Calculated properties

According to r²SCAN, BiCu3S4 [I-42m, tetragonal] has a one-dimensional rms displacement of Bi atoms at 298 K of 0.116 Å, a one-dimensional rms displacement of Cu atoms at 298 K of 0.125 Å and a one-dimensional rms displacement of S atoms at 298 K of 0.117 Å.
According to r²SCAN, Rb2TeS4 [C2/m, monoclinic] has a phonon thermal conductivity κph in the direction where it is highest, from the Boltzmann equation with r2SCAN at 300 K of 1.56 W/m·K.
According to MS2, half-Heusler ZrCoSb [F-43m] has a cell parameter a of 6.040 Å. Experiment gives it a = 6.068 Å (half-Heusler).
At the HSE06 + spin-orbit coupling level, electrons in CsAu3S2 [P-3m1] shows a Seebeck coefficient α for a doping density of 1e+18/cm³ at 300 K of -420 uV/K, a Seebeck coefficient α for a doping density of 1e+19/cm³ at 300 K of -247 uV/K, a Seebeck coefficient α for a doping density of 1e+20/cm³ at 300 K of -123 uV/K and a Seebeck coefficient α for a doping density of 1e+21/cm³ at 300 K of -55 uV/K.
At the HSE06 level, K6(O2)Br4 [R-3c, rhombohedral] shows a calculated energy gap of 2.4 eV.
According to HSE06, tin(IV) fluoride (SnF4) [I41/amd, tetragonal] has an ε∞ of 2.41, a real part of the refractive index of 1.55, a birefringence Δn of 0.070, a reflectance R (hν < Eg) of 0.047 and an electronic polarizability αe of 4.51 Å³ per formula unit.
At the r²SCAN+rVV10 level, Hg4Br [C2/m, monoclinic] shows an EFG Vzz (Br) of 12.0 ×10²¹ V/m², a (Vxx − Vyy)/Vzz at the Br site of 0.32, a magnitude of the Br quadrupole coupling constant of 89.7 MHz and a max. NQR freq. (Br) of 45.6 MHz.
According to r²SCAN + spin-orbit coupling, hole-type charge carriers in CdZn4Te5 [P3m1, trigonal] has a Seebeck coefficient α for a doping density of 1e+18/cm³ at 900 K of 509 uV/K, a Seebeck coefficient α for a doping density of 1e+19/cm³ at 900 K of 316 uV/K and a Seebeck coefficient α for a doping density of 1e+20/cm³ at 900 K of 164 uV/K.
At the r²SCAN level, Hf2Ni5Ir [Pbam, orthorhombic] shows a mean atoms-in-molecules (AIM) basin volume for Hf of 11.8 Å3, a mean atoms-in-molecules (AIM) basin volume for Ni of 12.6 Å3 and a mean atoms-in-molecules (AIM) basin volume for Ir of 18.5 Å3.
At the r²SCAN+rVV10 level, the silicon ditelluride (01-11)/sodium hydride (100) interface shows a shortest film–substrate distance of 3.25 Å and an interfacial dipole of 0.202 eV.
At the GGA-PBEsol level, Cs3Rb3Cl2Br4 [C2, monoclinic] shows an orientationally averaged electronic relative permittivity εr,∞ of 2.579 and a mean long-wavelength refractive index of 1.606.
At the r²SCAN level, HfNiAu [I4mm, tetragonal] shows an a-axis plasma energy of 4.7 eV and a plasma frequency ωp along c of 3.7 eV.
At the r²SCAN level, HfRh4Al3 [R-3m, rhombohedral] (remark: metallic, and in good metals electrons carry most of the heat) shows a Pugh's ratio B/G of 4.29, a P-wave velocity VP of 5.27 km s⁻¹, a vt of 2.22 km s⁻¹, a Debye-averaged speed of sound of 2.51 km s⁻¹, a TD of 308 K and a theoretical minimum κL of 0.92 W/m·K.
At the r²SCAN level, CoAuGe2 [R-3m] shows an elastic stiffness C11 of 131 GPa, an elastic stiffness C12 of 97.2 GPa, an elastic stiffness C13 of 74.0 GPa, an elastic stiffness C33 of 344 GPa, an elastic stiffness C44 of 35.8 GPa and an elastic stiffness C14 of -12.6 GPa.
According to r²SCAN with HSE06 band edges, F on O's site in Zn3BeO4 [Pmn21] (site 2a at 0 0.12 0.61, in the growth that favours it most) has a defect formation energy at mid-gap of -0.51 eV.
At the GGA-PBEsol level, LuCo2Ge2 [I4/mmm] shows an electronic DOS in a window of about ±0.2 eV centered on the Fermi energy of 0.596 states/eV per atom.